Calculated properties

hybrid DFT (HSE06) gives Tl2AgCu2F7 (I4/mmm) a calculated Eg^dir of 3.79 eV.
hybrid DFT (HSE06) gives Li2TlCrF6 (C2/c) a calculated Eg^dir of 5.24 eV and a calculated energy gap including spin-orbit interaction of 5.09 eV.
hybrid DFT (HSE06) gives PrInS2 (R-3m) (remark: 4f levels left out) a calculated Eg^dir of 2.23 eV.
hybrid DFT (HSE06) gives TlPuTe2 (R-3m) a calculated Eg^dir of 2.02 eV.
hybrid DFT (HSE06) gives GeBi2Po4 (R-3m) a calculated Eg^dir of 0.28 eV and a calculated energy gap including spin-orbit interaction of 0.00 eV.
hybrid DFT (HSE06) gives ScF2 (P21/c) a calculated Eg^dir of 1.61 eV.
hybrid DFT (HSE06) predicts that Ba3GaN3 (P63/m) has a calculated Eg^dir of 1.28 eV and a calculated energy gap including spin-orbit interaction of 1.17 eV.
hybrid DFT (HSE06) predicts that LiBiMgF6 (P-31c) has a calculated Eg^dir of 6.73 eV, a calculated energy gap including spin-orbit interaction of 5.51 eV and a calculated direct band gap with SOC of 5.51 eV.
HSE06+D3 gives Y2CoSnO6 (P21/c) a calculated Eg^dir of 4.44 eV.
PBE0 predicts that cubic CoSe2 (Pa-3) has a calculated Eg^dir of 1.09 eV.
hybrid DFT (HSE06) predicts that Na3MnRh3O8 (R-3m) has a calculated Eg^dir of 2.47 eV.
DFT (r2SCAN) gives K4CdF6 (R-3c) a calculated Eg^dir of 5.64 eV.
hybrid DFT (HSE06) predicts that Li2AgNp3S8 (R3m) has a calculated Eg^dir of 1.20 eV.
hybrid DFT (HSE06) gives Ba3SrHfO6 (R-3c) a calculated Eg^dir of 5.07 eV, a calculated energy gap including spin-orbit interaction of 4.97 eV, a ρ_calc of 6.63 g/cm3 and an energy above the lowest-energy combination of other phases of 31 meV/atom.
DFT (r2SCAN) gives SrBr2·2H2O (C2/c) a calculated Eg^dir of 4.92 eV.
hybrid DFT (HSE06) gives BeO (beryllium monoxide) (P63mc) a calculated Eg^dir of 9.50 eV. As measured, BeO (wurtzite, P63mc) has a band gap of 10.6 eV.
hybrid DFT (HSE06) predicts that BaAgZr2F11 (I41/a) has a calculated Eg^dir of 5.69 eV and a calculated energy gap including spin-orbit interaction of 5.61 eV.
hybrid DFT (HSE06) predicts that Na3LiPu3S8 (R-3m) has a calculated Eg^dir of 1.42 eV.
hybrid DFT (HSE06) predicts that FrMo(SO4)2 (P-3) has a calculated Eg^dir of 4.74 eV.
hybrid DFT (HSE06) gives orthorhombic perovskite GdRhO3 a calculated Eg^dir of 2.49 eV.
r2SCAN+rVV10 predicts that CsZnAlAs2 (Cmme) has a calculated Eg^dir of 1.32 eV.
HSE06+D3 gives Tl2Te (thallous telluride) (P-3m1) a calculated Eg^dir of 0.96 eV, a calculated energy gap including spin-orbit interaction of 0.00 eV, a ρ_calc of 8.94 g/cm3 and an energy above the lowest-energy combination of other phases of 9 meV/atom.
r2SCAN+rVV10 gives RbNaIn2I6 (R3) a calculated Eg^dir of 1.07 eV and a calculated energy gap including spin-orbit interaction of 0.76 eV.
hybrid DFT (HSE06) gives PuP2O6F2 (C2/m) a calculated Eg^dir of 3.20 eV.
hybrid DFT (HSE06) predicts that NaLu(CO3)2 (C2/c) has a calculated Eg^dir of 6.75 eV and a calculated energy gap including spin-orbit interaction of 6.66 eV.
PBE0 predicts that AgIO3 (silver(I) iodate) (Pca21) (geometry optimized at the r²SCAN+rVV10 level) has a calculated Eg^dir of 4.64 eV. Experiment gives it a band gap of 3.4 eV (approximate value).
hybrid DFT (HSE06) gives CdZnO2 (Pmn21) a calculated Eg^dir of 1.47 eV and a calculated energy gap including spin-orbit interaction of 1.45 eV.
PBE0 gives BaSb2O6 (P-31m) a calculated Eg^dir of 5.76 eV, a calculated energy gap including spin-orbit interaction of 5.68 eV, a ρ_calc of 5.58 g/cm3 and an energy above the lowest-energy combination of other phases of -179 meV/atom.
r2SCAN+rVV10 gives C10H7NO2 (P-1) a calculated Eg^dir of 1.97 eV.
hybrid DFT (HSE06) gives CuAlIBr3 (P1) a calculated Eg^dir of 4.09 eV, a calculated energy gap including spin-orbit interaction of 3.99 eV and a calculated direct band gap with SOC of 3.99 eV.
hybrid DFT (HSE06) gives malayaite (CaSnSiO5) a calculated Eg^dir of 5.43 eV, a calculated energy gap including spin-orbit interaction of 5.34 eV and a calculated direct band gap with SOC of 5.43 eV.
hybrid DFT (HSE06) gives C18H9BBrF2N3 (P-1) a calculated Eg^dir of 2.22 eV and a calculated energy gap including spin-orbit interaction of 2.13 eV.